Computed values

r²SCAN+rVV10 gives C16H22N2O20P4Zn3 (P-1) a hole DOS effective mass of 11 m_0, an effective density of states in the valence band at 300 K of 8.9e+20 per cm³ and an energy separation between the two highest valence bands of 0.00 eV.

r²SCAN+rVV10 predicts that the (101) surface of Cs2PdI2Br4 (I4/mmm) (ending in half a plane of I over I, from the bulk band edges) has a surface ionization energy of 6.00 eV.

DFT (r2SCAN) gives Sc3NbPd12 (P4/mmm) a worst-axis ρ0λ of 37.2 ×10⁻¹⁶ Ω m².

r²SCAN+U predicts that Na2PbNpI8 (P2/m) has a largest sphere-integrated spin magnetisation of 3.20 μB.

r²SCAN + SOC predicts that C18H13BF2N2O3 (P-1) has an Eg (r2SCAN+SOC) of 1.57 eV.

DFT (r2SCAN) gives PtS (P42/mmc) a bulk elastic modulus of 144 GPa.

DFT (LDA) predicts that Hf3Ta4NbC8 (Cm) has a near-Fermi-level density of states (DOS, window half-width ≈ 0.4 eV) of 0.286 states/eV per atom.

hybrid DFT (HSE06) predicts that Mg3La3Zn2Al (P-62m) has a near-Fermi-level density of states (DOS, window half-width ≈ 0.2 eV) of 0.626 states/eV per atom, an isotropic shear modulus μ (Hill approximation) of 22.73 GPa, a modulus of elasticity (Hill average) of 58.49 GPa, an elastic tensor component C11 of 64.01 GPa, an elastic tensor component C12 of 34.56 GPa and an elastic tensor component C13 of 34.24 GPa.

DFT (r2SCAN) gives Ti6CN (P-31c) a mean imaginary relative permittivity ε″ due to interband transitions in the 800–2500 nm range of 36.0, an average 700–1350 nm optical absorption per particle volume for a small spherical nanoparticle in water of 4.7 μm² per μm³ and an average 400–700 nm optical absorption per particle volume for a small spherical nanoparticle in water of 16.1 μm² per μm³.

r²SCAN+rVV10 gives Rb2PoI6 (I4/m) an effective mass of holes in the a–b plane of 0.89 m_0.

r²SCAN + SOC gives electron carriers in podlesnoite (BaCa2(CO3)2F2) a thermopower at 300 K for a doping level of 1e+18 cm⁻³ of -596 μV/K, a thermopower at 300 K for a doping level of 1e+19 cm⁻³ of -399 μV/K, a thermopower at 300 K for a doping level of 1e+20 cm⁻³ of -212 μV/K and a thermopower at 300 K for a doping level of 1e+21 cm⁻³ of -63 μV/K.

r²SCAN+rVV10 gives CdCl2 (R-3m) a phonon free energy Fph(50 K) of 27 meV per atom, a phonon free energy Fph(100 K) of 21 meV per atom, a phonon free energy Fph(200 K) of -1 meV per atom, a phonon free energy Fph(298 K) of -35 meV per atom, a phonon free energy Fph(600 K) of -182 meV per atom and a phonon free energy Fph(1000 K) of -437 meV per atom.

DFT (r2SCAN) gives Sr2NF (R3m) an energy above the convex hull of 60 meV per atom, an E_coh of 4.33 eV/atom and a density of 4.54 g cm⁻³.

hybrid DFT (HSE06) predicts that CsLaSTe (R3m) (under biaxial strain of -3.6% in the (0001) plane) has a theoretical band gap of 1.96 eV.

DFT (r2SCAN) predicts that a neutral Ni-on-Si antisite in BeNi2Si (P4/mmm) (32-atom cell) has a near-Fermi-level density of states (DOS, window half-width ≈ 0.4 eV) of 0.474 states/eV per atom.

DFT (r2SCAN) predicts that CuAlF6 (R-3) has an enthalpy of formation of -2.73 eV/atom.

r²SCAN + SOC gives CaBiO3 (R3) (remark: The undoped crystal's own electrons and holes change the coefficient by 10 μV/K or more up to 10¹⁹ per cm³ at 900 K, and the second set's often at heavier doping and lower temperature too. Those values hang on the gap, and on giving electrons and holes the same relaxation time. r2SCAN usually makes a gap too narrow. HSE06 gives these bands a gap of 1.66 eV) a Seebeck coefficient at zero doping and T = 600 K of -428 μV/K and a Seebeck coefficient at zero doping and T = 900 K of -312 μV/K.

DFT (r2SCAN) predicts that Ta3C2 (P63/mmc) has a net magnetic moment μ of 0.00 μB/atom.

MACE-MPA-0 (machine-learned potential) predicts that tetragonal perovskite SrNbO3 (I4/mcm) has an atomic volume of 13.4 Å3/atom. Measurements on SrNbO3 (Pnma) find a volume of 13.07 Å³/atom (diffraction).

DFT (r2SCAN) predicts that Er3Cu4Sn4 (Immm) has a N(EF) of 0.19 per eV per atom.

r²SCAN+rVV10 gives La2YBi3 (Immm) a bare plasma frequency ωpl of 1.39 eV, a root mean square (RMS) electron velocity on the Fermi surface of 5.12 ×10⁵ m/s, a ρ0λ product of 133 ×10⁻¹⁶ Ω m², a lowest plasma frequency ωp of 1.38 eV, a plasma frequency along the direction where it is highest of 1.41 eV and a ρ0λ along the best axis of 131 ×10⁻¹⁶ Ω m².

r²SCAN+U predicts that Sr2CrVO6 (Fm-3m) (at 600 K) has a phonon frequency below which 50% of the heat is carried of 111 1/cm and a phonon frequency below which 90% of the heat is carried of 329 1/cm.

DFT (r2SCAN) gives WNiRh2 (I4/mmm) a N(EF) including spin-orbit coupling of 0.82 per eV per atom and a cohesion energy calculated with SO coupling of 5.85 eV/atom.

r²SCAN+rVV10 gives ordered RuI1.5Br1.5 (Pm) a net magnetic moment μ of 0.00 μB/atom.

r²SCAN+U gives FeAl2F9 (P-3m1) an atomic volume of 12.5 Å3/atom.

r²SCAN + SOC predicts that PtSe (P42/mmc) (remark: The undoped crystal's own electrons and holes change the coefficient by 10 μV/K or more up to 10¹⁸ per cm³ at 300 K, up to 10¹⁹ at 600 K and up to 10²⁰ at 900 K, and the second set's often at heavier doping and lower temperature too. Those values hang on the gap, and on giving electrons and holes the same relaxation time. r2SCAN usually makes a gap too narrow. HSE06 gives these bands a gap of 1.07 eV) has an intrinsic a-axis conductivity normalised by the relaxation time τ at 300 K of 0.011 ×10¹⁸ per Ω m s, an intrinsic a-axis conductivity normalised by the relaxation time τ at 600 K of 0.51 ×10¹⁸ per Ω m s, an intrinsic a-axis conductivity normalised by the relaxation time τ at 900 K of 2.3 ×10¹⁸ per Ω m s, an undoped electrical conductivity over relaxation time along the c axis at 300 K of 0.022 ×10¹⁸ per Ω m s, an undoped electrical conductivity over relaxation time along the c axis at 600 K of 0.88 ×10¹⁸ per Ω m s and an undoped electrical conductivity over relaxation time along the c axis at 900 K of 3.6 ×10¹⁸ per Ω m s.

PET-OMat-S (machine-learned potential) gives Nb4Co4SiGe3 (P-43m) a bulk elastic modulus of 181 GPa.

hybrid DFT (HSE06) predicts that Nb2O2F3 (C2/c) has a theoretical minimum direct energy gap of 1.42 eV.

r²SCAN+rVV10 predicts that FeGeO2 (Cm) has an average nearest-neighbor distance at the 4-coordinate Fe site of 2.053 Å.

HSE06 + SOC predicts that electron carriers in ZrGeO4 (I41/amd) has a maximum S²σ/τ at 300 K for abs(S) ≥ 100 μV/K of 3.4 ×10¹⁰ W/(m K² s).

DFT (r2SCAN) gives Cu2Au (I4/mmm) a N(EF) of 0.28 per eV per atom.

DFT (r2SCAN) gives CaZnSi (P63/mmc) an enthalpy of formation of -0.53 eV/atom.